Within HSE06+SOC, SrNb8O14 (Pbam, orthorhombic) is found to have a thermopower of the undoped material at 600 K assuming DOS-proportional scattering of -778 μV/K and a thermopower of the undoped material at 900 K assuming DOS-proportional scattering of -529 μV/K. Within r2SCAN, SrAg2BiF8 (P-1, triclinic) is found to have an abs(m_spin) on Ag (SOC) of 0.32 Bohr magnetons and a net spin moment μ_S from a spin-orbit calculation of 0.97 μB per formula unit. Within r2SCAN+rVV10, darapskite (Na3(NO3)(SO4)·H2O) is found to have a m_e* of 8.10 m_0. Within MS2, chalcopyrite MgSiP2 is found to have a computed bandgap of 1.72 eV. Experimentally, it has a band gap of 2.34 eV (chalcopyrite, UV-vis-NIR transmittance). the Nb2W(001) surface (I4/mmm, tetragonal) (4.9 Å thick layer) was studied in PET-OMat-S (machine-learned potential), where its surface formation energy equals 2.26 J m-2. IrPtZnAl (P4mm, tetragonal) was studied in r2SCAN, where its small-sphere absorption in water over the 400–700 nm range equals 20 μm²/μm³ and its small-sphere absorption in water over the 700–1350 nm range equals 5.5 μm²/μm³. Sc6Ge2AsS3 (C2/m, monoclinic) was studied in r2SCAN (remark: metallic, and in good metals electrons carry most of the heat), where its B/G equals 1.48, its longitudinal elastic wave velocity (v_l) equals 6.37 km s⁻¹, its transverse elastic wave velocity v_t equals 3.80 km s⁻¹, its mean acoustic wave velocity equals 4.21 km s⁻¹, its T_D equals 466 K and its minimum lattice thermal conductivity κ_min equals 1.1 W/m-K. Within r2SCAN, La2Pd4SnP3 (P-4m2) is found to have an imaginary part of the interband dielectric function at 0.5 eV of 68, an imaginary part of the interband dielectric function at 0.75 eV of 34, an imaginary part of the interband dielectric function at 1 eV of 24, an imaginary part of the interband dielectric function at 1.25 eV of 17, an imaginary part of the interband dielectric function at 1.5 eV of 15 and an imaginary part of the interband dielectric function at 2 eV of 15. K4CdAs2 (R-3m, rhombohedral) was studied in r2SCAN+SOC (remark: The undoped crystal's own electrons and holes change the coefficient by 10 μV/K or more up to 10¹⁹ per cm³ at 900 K, and the second set's often at heavier doping and lower temperature too. Those values, of which some even have their sign reversed, hang on the gap, and on giving electrons and holes the same relaxation time. r2SCAN usually makes a gap too narrow. HSE06 gives these bands a gap of 1.28 eV), where its intrinsic electrical conductivity in the a direction divided by the relaxation time at 600 K equals 0.00067 ×10¹⁸ per Ω m s, its intrinsic electrical conductivity in the a direction divided by the relaxation time at 900 K equals 0.029 ×10¹⁸ per Ω m s, its undoped electrical conductivity over relaxation time along the c axis at 600 K equals 0.00086 ×10¹⁸ per Ω m s and its undoped electrical conductivity over relaxation time along the c axis at 900 K equals 0.038 ×10¹⁸ per Ω m s. Within DD-RSH-CAM, a missing F atom in CdPdF6 (R-3, rhombohedral) is found to have a (+/0) defect level above the top of the valence band of 2.97 eV and a (+/0) defect level below the bottom of the conduction band of 4.31 eV. Rb4PrAc3O8 (R-3m, rhombohedral) was studied in HSE06 (remark: 4f levels left out), where its computed fundamental gap including spin–orbit effects equals 4.05 eV. Within r2SCAN, Hf3TaRu2 (P4/mmm, tetragonal) is found to have an average Bader volume of Hf of 14.0 Å^3, an average Bader volume of Ta of 23.0 Å^3 and an average Bader volume of Ru of 21.2 Å^3. CuSeO3 (P21/c) was studied in r2SCAN, where its energy offset ΔE to the next same-spin valence band equals 0.00 eV. Within HSE06, a neutral missing Sb atom in RbLi2SbSe4 (I-42m, tetragonal) (supercell of 64 atoms) is found to have a computed maximum gap around the Fermi energy of 1.915 eV and a computed E_gap (HOMO-LUMO) of 0.000 eV. Within r2SCAN+rVV10 shifted to the HSE06 gap, IrWSe4 (Cm) is found to have a refractive index at 589 nm nearly normal to the bc plane of 3.17, a n(589 nm) at 11° from the b axis of 4.17 and a refractive index (589 nm, 11° from c) of 4.15. Ga3SbAs2 (I222, orthorhombic) was studied in r2SCAN+rVV10, where its mass density equals 5.46 g/cm³, its decomposition energy (negative if stable) equals 19 meV/atom and its E_coh equals 3.35 eV per atom. Within r2SCAN+rVV10, HfNCl (R-3m, rhombohedral) is found to have a vibrational contribution to the free energy at 50 K of 58 meV/atom, a vibrational contribution to the free energy at 100 K of 56 meV/atom, a vibrational contribution to the free energy at 200 K of 44 meV/atom, a vibrational contribution to the free energy at 298 K of 24 meV/atom, a vibrational contribution to the free energy at 600 K of -76 meV/atom and a vibrational contribution to the free energy at 1000 K of -264 meV/atom. Within r2SCAN+rVV10, P-3m1 Ni2In3(01-11) on I-42d CuInTe2(110) (remark: this method failed a lab check: work of separation) is found to have an ideal work of separation (W_sep) of 0.98 J m-2. Within sX-LDA, ordered Sc0.5Al0.5N (P4/mmm, tetragonal) (under 4.5 GPa) is found to have a V/N of 9.5 A^3/atom. LaNi2GeAs (P4/nmm, tetragonal) was studied in r2SCAN, where its NN Ni–Ge separation equals 2.40 angstrom, its NN Ni–As separation equals 2.42 angstrom and its NN La–As separation equals 3.16 angstrom. Within PET-OMat-S (machine-learned potential), wolframite-type InVO4 (P2/c) (-0.75% biaxial strain in the (100) plane) is found to have a V/N of 11.4 A^3/atom. In experiments on unstrained InVO4 (Cmcm), the volume is 13.53 Å³/atom (diffraction). The 119Sn Mössbauer resonance in Sr4Sn4O11 (Pm, monoclinic) was studied in r2SCAN, where its average isomer shift relative to CaSnO3 or SnO2 equals 0.47 mm/s. Within PBEsol, BaHgS2 (C2/m, monoclinic) is found to have a mass density of 5.56 g/cm³ and a decomposition energy (negative if stable) of 94 meV/atom. In experiments on BaHgS2 (Pmc21), the density is 5.92 g/cm³ (measured density). Within PBEsol+U, NiRhTeO6 (P42nm) is found to have a band center of the strongest IR absorption of 512 1/cm, a highest infrared intensity among the vibrational modes of 2396 km/mol, a sum of IR intensities of 9014 km/mol and a maximum polar-mode LO frequency ω_LO of 719 1/cm. Hf2RuPdSb2 (I-42d, tetragonal) (for T = 300 K) was studied in r2SCAN, where its phononic part of the thermal conductivity equals 12 W/m-K, its isotope-pure lattice thermal conductivity (LTC) equals 12 W/m-K, its lattice thermal conductivity of a polycrystal with 100 nm grains equals 6.7 W/m-K, its lattice thermal diffusivity equals 6.3 mm²/s, its constant-volume heat capacity equals 1.90 MJ/(m³ K) and its heat-capacity-weighted mean anharmonic linewidth relative to frequency (%) equals 0.51. Sc3Pt4In (Pmma, orthorhombic) was studied in r2SCAN, where its ρλ product along the least favorable axis equals 13.8 ×10⁻¹⁶ Ω m². Within PBEsol, Sn2Ge5C (Cmm2, orthorhombic) (biaxial ε_∥ = +1.6%, (100) plane) is found to have a N(E) within ~0.2 eV of E_F of 0.195 states/eV per atom, an E(ε) − E(0) of 4.253 meV/atom and a mean in-plane stress (negative in compression) of 1.730 GPa. Within r2SCAN+rVV10, C9H10N4S2 (P-1, triclinic) is found to have a V/N of 10.3 A^3/atom. Ti3TaSn2 (Cmmm, orthorhombic) was studied in r2SCAN, where its NN Ti–Sn separation equals 2.80 angstrom and its NN Ti–Ta separation equals 2.88 angstrom. Cs2AlH4F (P4/mmm, tetragonal) was studied in HSE06+BSE, where its lowest direct exciton binding energy equals 1.026 eV. Ca2ScPt7P3 (I-4m2, tetragonal) was studied in r2SCAN, where its B_0 equals 162 GPa. Within r2SCAN, Ta4GaGeC2 (P-6m2, hexagonal) is found to have an average Bader volume of Ta of 13.3 Å^3, an average Bader volume of Ga of 18.9 Å^3, an average Bader volume of Ge of 18.8 Å^3 and an average Bader volume of C of 11.2 Å^3.